DFT results

Crystal	Symmetry	Case	Theory	Remark	Result	measured
AuAs2Te	P2/m, monoclinic	-	r2SCAN	-	total DOS at the Fermi energy calculated with SOC 0.40 per eV per atom	-
ZnScGaO4	R3m	at 600 K	r2SCAN	-	phononic part of the thermal conductivity for heat flow along the crystallographic a axis 7.6 W/mK; κ_lat (b axis) 7.6 W/mK; lattice thermal conductivity along the c axis 4.6 W/mK	-
cubic La2O3	Ia-3	F on O's site, in the growth that favours it most	r²SCAN with HSE06 band edges	further charges may be stable	defect formation energy ΔHD,q (q = +1, EF = EV) -3.91 eV	-
F-43m GaAs(100) on P42/mnm MgF2(100)	-	-	r²SCAN+rVV10 with HSE06 band edges	-	ΔEv (film relative to the substrate) 6.77 eV; ΔEc (film relative to the substrate) -1.55 eV	-
Bi2NiO6	Pnnm, orthorhombic	-	r²SCAN+U	-	average second-order on-site IFC of Bi atoms 381 N/m; average second-order on-site IFC of Ni atoms 226 N/m; average second-order on-site IFC of O atoms 173 N/m	-
AuTe2I	Pmma, orthorhombic	-	r²SCAN+rVV10	-	C_abs/V of a small sphere in water (400–700 nm) 20 μm²/μm³; C_abs/V of a small sphere in water (700–1350 nm) 3.7 μm²/μm³	-
C7H24NNaO5S2	P-1, triclinic	-	r²SCAN+rVV10	-	ΔHf -0.53 eV/atom	-
RaSr7Ta32O88	P312	-	HSE06	-	calculated energy gap 5.07 eV	-
Mg4ZnCd3Hg4	P-43m, cubic	-	r²SCAN+SOC	-	ΔHf -0.04 eV/atom	-
ZnIn3AsSe4	P1	-	HSE06	-	unit-cell parameter a 5.886 Å; unit-cell edge length b 7.177 Å; length of lattice vector c 7.211 Å; density 5.235 g/cm^3; mean nearest-neighbour distance 2.541 Å	-
Rh3Ag2Sb	P-3m1, trigonal	biaxially strained by -1.2% in the (0001) plane	rMS-RPBEl	-	density of states N(E) averaged over approximately EF ± 0.2 eV 0.865 states/eV per atom	-
tau-Co23B6	-	-	r2SCAN	-	unit-cell parameter a 10.36 Å	a = 10.462 Å (single crystal, single-crystal X-ray diffraction)